At the r2SCAN level, tetragonal Na$_3$LiSe$_2$ in P$\bar{4}$m2 shows an energy above the ground-state hull of 41 meV/atom, an E$_{coh}$ of 2.91 eV atom⁻¹ and a theoretical density of 2.68 g/cm³.
According to r2SCAN, melilite-type Na$_2$LiBe$_2$F$_7$ has an energy above the ground-state hull of 4 meV/atom, an E$_{coh}$ of 4.77 eV atom⁻¹ and a theoretical density of 2.49 g/cm³.
According to r2SCAN, K3Na2TlF6 in C2/m has an energy above the ground-state hull of 61 meV/atom, an E$_{coh}$ of 3.71 eV atom⁻¹, a theoretical density of 3.89 g/cm³ and a formation energy with SOC of -2.686 eV atom⁻¹.
At the r²SCAN+rVV10 level, tetragonal BaHgI$_4$ in I4$_1$/amd shows an energy above the ground-state hull of 83 meV/atom, an E$_{coh}$ of 2.59 eV atom⁻¹, a theoretical density of 4.75 g/cm³ and a formation energy with SOC of -1.121 eV atom⁻¹.
According to r2SCAN, orthorhombic Sr$_2$PbO$_4$ (strontium orthoplumbate) in Pbam has an energy above the ground-state hull of 0.0 meV/atom, an E$_{coh}$ of 4.81 eV atom⁻¹, a theoretical density of 6.75 g/cm³ and a formation energy with SOC of -2.237 eV atom⁻¹. In experiments on it, the formation enthalpy is -1565 kJ/mol (powder, 298.15 K, isoperibol solution calorimetry in 6M HCl).
At the r2SCAN level, Li2Pt3S4 in P21/c shows an energy above the ground-state hull of 39 meV/atom, an E$_{coh}$ of 4.39 eV atom⁻¹, a theoretical density of 8.24 g/cm³ and a formation energy with SOC of -0.806 eV atom⁻¹.
At the r²SCAN+rVV10 level, tetragonal EuIF in P4/nmm shows an energy above the ground-state hull of 0.0 meV/atom, an E$_{coh}$ of 4.65 eV atom⁻¹, a theoretical density of 6.40 g/cm³ and a formation energy with SOC of -3.055 eV atom⁻¹.
According to r2SCAN, monoclinic KCuPO$_4$·H$_2$O in P2$_1$/c has an energy above the ground-state hull of 1 meV/atom, an E$_{coh}$ of 4.42 eV atom⁻¹ and a theoretical density of 3.00 g/cm³.
According to r²SCAN+rVV10, Cs4GeSiS6 in Cm has an energy above the ground-state hull of 1 meV/atom, an E$_{coh}$ of 3.80 eV atom⁻¹ and a theoretical density of 3.47 g/cm³.
At the r2SCAN level, Mg4PuN5 in I4/m shows an energy above the ground-state hull of 0.0 meV/atom, an E$_{coh}$ of 4.43 eV atom⁻¹, a theoretical density of 6.31 g/cm³ and a formation energy with SOC of -1.080 eV atom⁻¹.
According to r²SCAN+rVV10, monoclinic Cs$_3$SmEr$_2$Se$_6$ in C2/m (remark: 4f levels left out) has an energy above the ground-state hull of 2 meV/atom and a theoretical density of 5.90 g/cm³.
At the r2SCAN level, clinoenstatite (magnesium metasilicate) shows an energy above the ground-state hull of 0.0 meV/atom, an E$_{coh}$ of 6.05 eV atom⁻¹ and a theoretical density of 3.21 g/cm³. Measurements on it find a density of 3.18 g/cm³ (monoclinic).
According to r²SCAN+U, tetragonal Rb$_2$MnCl$_2$F$_4$ in I4/mmm has an energy above the ground-state hull of 23 meV/atom and a theoretical density of 3.44 g/cm³.
At the r2SCAN level, Ho(CH3ON)2(HCO2)3 in C2 (remark: 4f levels left out) shows an energy above the ground-state hull of 121 meV/atom and a theoretical density of 2.66 g/cm³.
According to r²SCAN+rVV10, orthorhombic TeOF$_2$ in Pca2$_1$ has an energy above the ground-state hull of 69 meV/atom, an E$_{coh}$ of 3.58 eV atom⁻¹, a theoretical density of 4.78 g/cm³ and a formation energy with SOC of -1.782 eV atom⁻¹.
At the r²SCAN+U level, trigonal KMgPuCl$_6$ in P$\bar{3}$1c shows an energy above the ground-state hull of 26 meV/atom and a theoretical density of 3.16 g/cm³.